First-principles data

Task: estimate the HSE06 result for TlCu3Se2 (space group C2/m) (+1.5% biaxial strain in the (001) plane).
Answer: volume 20.5 Å³/atom

Task: estimate the r2SCAN result for Sr2CoO3Cl (space group P4/nmm) (alternating spin-up and spin-down (100) planes) (remark: doubtful: the run may have ended in a false, metastable or unconverged electronic or spin state).
Answer: volume 15.5 Å³/atom
Measurements on Sr2CoO3Cl (P4/nmm) find a volume of 15.57 Å³/atom (diffraction).

Q: What does r2SCAN-L give for thorium(IV) nitride (Th3N4) (space group R-3m)?
A: The volume is 17.0 Å³/atom.
In the lab, Th3N4 (R-3m) shows a volume of 16.94 Å³/atom (diffraction).

Task: estimate the vdW-DF result for hydrogen (H) (space group Pa-3) (at a pressure of 3 GPa).
Answer: volume 7.8 Å³/atom

Task: estimate the r2SCAN result for La3AlGe (space group Pmc2_1).
Answer: volume 30.1 Å³/atom

Task: estimate the PET-OMat-S (machine-learned potential) result for Pt5Pb3 (space group Cmmm) (remark: doubtful: it relaxed to a cell whose proportions differ from the given one's by over 8%).
Answer: volume 19.4 Å³/atom

Task: estimate the r2SCAN+rVV10 result for PtTiS4 (space group P2/m).
Answer: volume 19.3 Å³/atom

Q: What does PBEsol give for BaCaHg2Al2 (space group P-3m1)?
A: The volume is 26.0 Å³/atom.

Task: estimate the LDA result for NbRuRhAl (space group I-4m2).
Answer: volume 14.2 Å³/atom

Q: What does r2SCAN0 give for orthorhombic palladium monogermanide?
A: The volume is 15.7 Å³/atom.
Experiment gives PdGe (Pnma) a volume of 15.75 Å³/atom (diffraction).

Q: What does WC give for Al4N2PAs (space group I-42m)?
A: The volume is 15.4 Å³/atom.

Task: estimate the SevenNet-0 (machine-learned potential) result for MgTiAg4 (space group Cmmm).
Answer: volume 18.0 Å³/atom

Q: What does r2SCAN give for Mg2Ir3PtSn4 (space group P-4m2)?
A: The volume is 20.4 Å³/atom.

Task: estimate the r2SCAN result for PbCd4Se5 (space group Imm2).
Answer: volume 30.8 Å³/atom

Q: What does PBEsol give for Sc3Ru2Ga (space group P4/mmm)?
A: The volume is 16.7 Å³/atom.

Q: What does r2SCAN+rVV10 give for BaSiAs3 (space group P1)?
A: The volume is 27.4 Å³/atom.

Q: What does PBEsol give for GaAlB2N4 (space group Amm2)?
A: The volume is 8.2 Å³/atom.

Q: What does r2SCAN-L give for SrPtAuIn (space group R3m)?
A: The volume is 24.9 Å³/atom.

Task: estimate the HSE06 result for InSb-IV (space group Cmcm) (+2.4% uniaxial strain along [001]).
Answer: volume 28.4 Å³/atom
In the lab, unstrained InSb (F-43m) shows a volume of 33.85 Å³/atom (diffraction).

Q: What does r2SCAN+D3(BJ) give for HfSnPtSe6 (space group R3) (at a pressure of 1 GPa)?
A: The volume is 24.0 Å³/atom.

Task: estimate the HSE12+SOC result for Nb5V (space group Cmmm) (remark: doubtful: it relaxed to a cell whose proportions differ from the given one's by over 8%).
Answer: volume 17.1 Å³/atom

Task: estimate the r2SCAN result for Mg2Ni2Sn (space group Immm).
Answer: volume 16.5 Å³/atom

Task: estimate the SevenNet-l3i5 (machine-learned potential) result for ScPtZn (space group Cmcm).
Answer: volume 17.5 Å³/atom

Q: What does PBEsol give for AgAlGeO4 (space group I-4) (-2.4% isotropic strain within the (001) plane)?
A: The volume is 14.0 Å³/atom.